Calculated properties

At the r²SCAN+U level, Co2FeO4 (iron cobaltite) (Imma, #74) shows an atomic volume of 10.1 Å³/atom.
According to r²SCAN+rVV10, P63/mmc Mg(10-10) on I4/mcm Ta2Ni(101), fit 3 has a work of separation W_sep of 3.21 J/m2, a minimum distance across the interface d_min of 2.46 Å and a work function of Mg minus that of Ta2Ni of -0.266 eV.
At the r²SCAN+rVV10 level, GeN2I2 (C2/m, #12) shows an effective mass of electrons of 0.40 m_e.
At the AMSET (on HSE06's bands) level, Rb2Ce2S5 (Cmce, #64) shows a photodiode electron mobility μ_n of 0.5 cm2/V·s and a photodiode hole mobility μ_h of 12.0 cm2/V·s.
According to r²SCAN, Ca4MgAl2Si3O14 (P1, #1) has a maximum longitudinal piezoelectric coefficient e_33* of 0.31 C/m2, a maximum d_33 over all directions of 3.4 pC/N, a max. piezo charge constant d (shear mode) of 9.3 pC/N, an abs(d_h) of 2.1 pC/N, a max. longitudinal piezo voltage constant g of 36.4 mV m/N and a highest electromechanical coupling constant K² (thickness mode) of 0.6 %.
At the HSE level, AgCoScCl6 (P-31c, #163) shows a magnitude of the largest Co magnetic moment within atomic spheres of 2.69 μB.
According to r²SCAN, ordered In0.5Al0.5Sb (R3m, #160) (+1.6% uniaxial strain parallel to [11-20]) (remark: without LO-TO splitting) has a top zone-centre optical mode of 318 cm-1.
According to r²SCAN, monoclinic indium vanadate (C2/m, #12) has a G of 41.5 GPa, a tensile modulus of 113 GPa, a Poisson's ratio of 0.36, a theoretical density of 4.60 g/cm^3, an inverse volume compressibility of 131 GPa and a universal elastic anisotropy index of 1.4. In the lab, InVO4 (Cmcm) shows a bulk modulus of 69 GPa (powder, synchrotron X-ray diffraction in a diamond-anvil cell). In the lab, InVO4 (phase not stated) shows a density of 4.61 g/cm³ (crystalline phase).
At the r²SCAN level, K4OBrI (I4mm, #107) shows an atomic volume of 33.1 Å³/atom.
At the r²SCAN level, CaLa2Zn (P4/mmm) shows a G of 15.9 GPa, a tensile modulus of 39.2 GPa, a Poisson's ratio of 0.23, a theoretical density of 4.68 g/cm^3, an inverse volume compressibility of 22.9 GPa and a universal elastic anisotropy index of 1.0.
At the r²SCAN level, LuWO4 (P2/c, #13) (+1.6% (010) biaxial strain) shows a lowest q = 0 optical phonon frequency ν_opt (minus sign if imaginary) of 83.80 cm-1.
According to r²SCAN+U, MgFeF6 (P-1) has an effective mass of electrons of 11.00 m_e.